DFT results

| formula | space group | case | method | remark | result | experiment |
|---|---|---|---|---|---|---|
| triclinic Cs2C7N10 | P1, no. 1 | - | r2SCAN+rVV10 | - | average volume per atom 15 Å³/atom | - |
| rhombohedral K2Ni2PtO6 | R3, no. 146 | - | r2SCAN meta-GGA | - | average volume per atom 13 Å³/atom | - |
| monoclinic AlW2Mo3 | Pm, no. 6 | biaxially strained by +1% in the (100) plane | DFT (PBEsol) | - | average DOS within approximately ±0.2 eV of the Fermi level 0.564 states/eV per atom; ΔE vs. the undeformed cell 4.215 meV/atom; average in-plane stress (tensile positive) 4.486 GPa | - |
| Bi2CdTa2O9 | I4/mmm | - | r2SCAN meta-GGA | - | average volume per atom 13 Å³/atom | - |
| fcc copper | - | biaxially strained by -1.6% in the (001) plane | DFT (PBEsol) | - | average DOS within approximately ±0.2 eV of the Fermi level 0.297 states/eV per atom; average vF 10.89 10⁵ m/s; unscreened plasma energy averaged over polarisation directions 9.134 eV; bare in-plane plasma frequency ωp,ab 9.122 eV; c-axis Drude plasma frequency 9.160 eV; ρ0λ averaged over transport directions 6.452 10⁻¹⁶ Ω m² | unstrained Cu (Fm-3m): plasma energy = 8.9 eV, plasma energy = 9.3 eV (bulk, Drude parameter), plasma energy = 8.8 eV (Drude fit to optical data) |
| orthorhombic K2NaInAs2 | Ibam, no. 72 | - | DFT (PBE) | - | crystallographic density Dx 3.34 g/cm^3; ΔE vs. competing phases -43 meV/atom; cohesive energy 2.35 eV/atom | K2NaInAs2 (orthorhombic): density = 3.461 g/cm³ (calculated from X-ray cell) |
| monoclinic ordered LiTe0.5S1.5 | P21/c, no. 14 | - | HSE06 hybrid DFT | - | formation enthalpy -0.7 eV/atom | - |
| LaZn | Pm-3m | - | DFT (PBEsol) | doubtful | mean Gruneisen parameter ⟨γ⟩ (300 K) 1.080 | - |
| cubic LaIn3 | Pm-3m, no. 221 | uniaxial strain ε = +3% along [110] | DFT (PBEsol) | - | intrinsic resistivity at 300 K 17 μΩ cm | unstrained LaIn3 (AuCu3 type, Pm-3m): resistivity = 15.7 μΩ cm (single crystal, 300 K, four-probe dc) |
| trigonal TiMnAs2 | P-3m1, no. 164 | (10-10) surface | RPBE | - | E_ads(H) from RPBE 0.00 eV | - |
| hexagonal SrFeO(BO3) | P-6, no. 174 | - | r2SCAN+U | - | crystallographic density Dx 4.29 g/cm^3; ΔE vs. competing phases 20 meV/atom | - |
| Cs4NaLi3Si2O8 | P1 | - | DFT (PBEsol) | doubtful: it includes the strain energy of another functional's geometry | formation energy referenced to the P-1 phases of Cs2Li2SiO4 and Cs2Na2SiO4 16.67 meV/atom | - |
| KBiP2Se6 | P21 | - | r2SCAN meta-GGA | - | high-frequency dielectric constant 7.42 | - |
| Rb2MoO4 | Fddd | - | r2SCAN meta-GGA | - | crystallographic density Dx 3.60 g/cm^3; ΔE vs. competing phases 12 meV/atom; cohesive energy 4.90 eV/atom | Rb2MoO4 (C2/m): density = 3.85 g/cm³ |
| trigonal Rb2ReF6 | P-3m1, no. 164 | - | r2SCAN meta-GGA | - | largest atom-resolved magnetic moment 1.47 μB; saturation magnetisation μ_0M_s 0.00 T; energy of the lowest non-ferromagnetic order relative to the ferromagnetic state -1 meV per magnetic atom | - |
| trigonal SrGaAl2Si | P-3m1, no. 164 | uniaxial strain ε = +1% along [1-100] | RPBE | - | calculated band gap 0.0 eV | - |
| cubic LuMgTl | F-43m, no. 216 | - | r2SCAN meta-GGA | - | calculated band gap 0.4 eV | - |
| cubic NiGa | P213, no. 198 | - | r2SCAN meta-GGA | - | average volume per atom 12 Å³/atom | NiGa (Pm-3m): volume = 12.02 Å³/atom (diffraction) |
| cubic ordered Mg0.75Cd0.25O | Pm-3m, no. 221 | biaxially strained by +2% in the (001) plane | DFT (PBE) | - | calculated direct band gap 2.724 eV | - |
| tetragonal Na2CdI4 | I-42m, no. 121 | - | HSEsol | - | magnetic moment 0.0 μB/atom | - |
| hexagonal lanthanum scandate (LaScO3) | P-6m2, no. 187 | keeping the LaYO3 lattice | DFT (PBEsol) | - | average nearest-neighbor distance 2.294 Å; average Sc-site bond length (6 nearest neighbors) 2.249 Å | - |
| trigonal RbCo2GeO6 | P312, no. 149 | - | r2SCAN+rVV10 | the magnetic order is undecided | magnetic moment 0.0 μB/atom | - |
| monoclinic CsGe2Br5 | P21/m, no. 11 | - | the Wannier-Mott model (on r2SCAN's masses and permittivity) | - | exciton Bohr radius (Wannier-Mott model) 7.7 Å; exciton binding energy Eb (Wannier–Mott model) 0.208 eV | - |
| Bi2I3Cl3 | Fdd2 | - | DFT-LDA | - | average volume per atom 35 Å³/atom | - |